TiRhAu (Cmcm) was studied in r2SCAN meta-GGA, where its mean interband ε2 from 800 to 2500 nm equals 32. Within r2SCAN shifted to the HSE06 gap, KLi$_2$As (#59) is found to have a refractive index at 589 nm (along a) of 2.58, a refractive index at 589 nm (along b) of 2.81 and a refractive index at 589 nm (along c) of 2.89. K2HfBr5Cl (I4mm) was studied in r2SCAN+rVV10, where its volume equals 31.2 Å³ per atom. Within r2SCAN meta-GGA, MnNi$_3$Zn$_2$ (#123) is found to have a magnetisation of 0.85 T and a spin polarisation at Fermi level of -2 %. Within a dielectric-dependent hybrid + spin-orbit coupling, the β-Al$_{1.5}$In$_{0.25}$Ga$_{0.25}$O$_3$–β-AlIn$_{0.25}$Ga$_{0.75}$O$_3$ heterointerface, coherently strained to (001)-oriented β-Al$_{1.5}$In$_{0.25}$Ga$_{0.25}$O$_3$ (remark: this method failed a lab check: barrier for holes) is found to have a hole barrier from the first layer into the second of -0.154 eV. AgNCO (#11) ([100] axis strained uniaxially by -4.5%) was studied in rVV10 (remark: without LO-TO splitting), where its highest zone-center phonon equals 2162 cm⁻¹. When unstrained AgNCO (P21/m) is measured, the highest zone-centre phonon is 2152 cm⁻¹ (powder, FT-IR absorption). AlVGe (P4/nmm) was studied in r2SCAN meta-GGA, where its formation energy equals -0.28 eV per atom. Within r2SCAN meta-GGA, SrCa (P4/nmm) is found to have a formation energy of 0.01 eV per atom. Within r2SCAN+rVV10, K$_2$Sn$_2$S$_5$ (#15) is found to have a mean Bader basin volume (K) of 21.0 Å³, a mean Bader basin volume (Sn) of 16.8 Å³ and a mean Bader basin volume (S) of 31.9 Å³. VS (#186) (collinear uudd ordering) was studied in WC, where its magnetic moment equals 0.00 μB per atom. C14 Laves phase ScTc$_2$(20$\bar{2}$1) (#194) was studied in r2SCAN meta-GGA, where its surface energy equals 2.45 J/m². Within r2SCAN meta-GGA, RuIrCuAl(110) (#99) (thickness t = 6.1 Å) is found to have a mean distance to the nearest neighbour of 2.487 Å, a distance between the film's outermost nuclei of 4.445 Å and a shortest distance between two atoms of 2.383 Å. Cs$_3$SbS$_4$·H$_2$O (#14) was studied in r2SCAN+rVV10, where its electron density of states mass equals 0.93 m_e, its effective density of conduction states at 300 K equals 2.2e+19 per cm³, its distance to the next conduction band equals 0.21 eV, its hole mass equals 16 m_e, its hole density of states mass equals 14 m_e and its effective density of valence states at 300 K equals 1.3e+21 per cm³. RhAuCd$_4$ (#123) was studied in r2SCAN meta-GGA, where its density of states within about 0.4 eV of the Fermi level equals 0.325 states/eV per atom. Cu$_2$CdSnTe$_4$ (#121) was studied in HSE06 + spin-orbit coupling, where its undoped Seebeck coefficient (300 K) equals -298 μV/K, its undoped Seebeck coefficient (600 K) equals -172 μV/K and its undoped Seebeck coefficient (900 K) equals -108 μV/K. PdSb32O47 (P1) was studied in the Bethe-Salpeter equation (on r2SCAN's bands), where its binding energy of the lowest singlet exciton by the Bethe-Salpeter equation equals 0.405 eV and its height of the lowest singlet exciton above the lowest triplet equals 676.3 meV. Within r2SCAN+rVV10, amorphous silicon aluminum oxynitride (Si$_{0.52}$Al$_{0.48}$O$_{1.28}$N$_{0.32}$) (remark: a learned potential made the glass) is found to have a harmonic heat capacity (100 K) of 0.225 J/(g K), a harmonic heat capacity (150 K) of 0.387 J/(g K), a harmonic heat capacity (200 K) of 0.529 J/(g K), a harmonic heat capacity (250 K) of 0.649 J/(g K), a harmonic heat capacity (300 K) of 0.748 J/(g K) and a harmonic heat capacity (400 K) of 0.893 J/(g K). Within r2SCAN meta-GGA, Nb$_3$Rh$_2$Pt (#123) is found to have an interband ε2 (3 eV) of 19 and an interband ε2 (5 eV) of 13. PdS$_2$Cl$_6$ (#2) (at 4 GPa) was studied in HSE06+D3, where its lattice constant a equals 3.904 Å, its lattice constant b equals 6.715 Å, its lattice constant c equals 7.855 Å, its density equals 3.251 g/cm³, its mean distance to the nearest neighbour equals 2.084 Å and its shortest distance from Cl to its first shell of neighbours equals 1.981 Å. Ca$_2$CoSbO$_6$ (#11) was studied in r2SCAN+U, where its largest spin moment within a sphere equals 2.97 μB and its best other order less best altermagnet equals -4.5 meV per magnetic atom. Within r2SCAN meta-GGA, CaTi$_2$O$_5$ (#59) is found to have a rms displacement at 298 K (Ca, a) of 0.077 Å, a rms displacement at 298 K (Ca, b) of 0.098 Å, a rms displacement at 298 K (Ca, c) of 0.088 Å, a rms displacement at 298 K (Ti, a) of 0.062 Å, a rms displacement at 298 K (Ti, b) of 0.063 Å and a rms displacement at 298 K (Ti, c) of 0.082 Å. Zn$_2$HfSnO$_6$ (#14) was studied in r2SCAN meta-GGA, where its mean distance from Hf to its 6 nearest neighbours equals 2.078 Å and its mean distance from Sn to its 6 nearest neighbours equals 2.070 Å. Within r2SCAN+rVV10, Ba2NiSbN (P4/mmm) is found to have a width of hyperbolic range of 1.85 eV and a mean interband ε2 from 800 to 2500 nm of 3.2. Within r2SCAN+rVV10, Cd(0001)/ZnO(11$\bar{2}$0) (wurtzite structure) (remark: this method failed a lab check: a work of adhesion's change between two substrates) is found to have a work of separation of 0.93 J/m², a work of adhesion (at most twice the metal's surface energy) of 0.92 J/m² and a contact angle of 0 degrees.